Simulation summary

HfSiC2 (P63mc) / PBEsol (remark: doubtful) / static dielectric constant 19
ScGa (Pm-3m) / r²SCAN / volume 19 Å³ per atom; vs experiment: ScGa (Cmcm): volume = 19.98 Å³/atom (diffraction)
alpha-Mg3Bi2 (P-3m1) / PBEsol (remark: without LO-TO splitting) / highest zone-center phonon 231 cm⁻¹
SrPt₂Ge₂ (I4/mmm, No. 139) / PBE / density 10.01 g/cm³ / energy above competing phases 53 meV/atom / cohesive energy 4.77 eV/atom / states at Fermi level 0.53 per eV per atom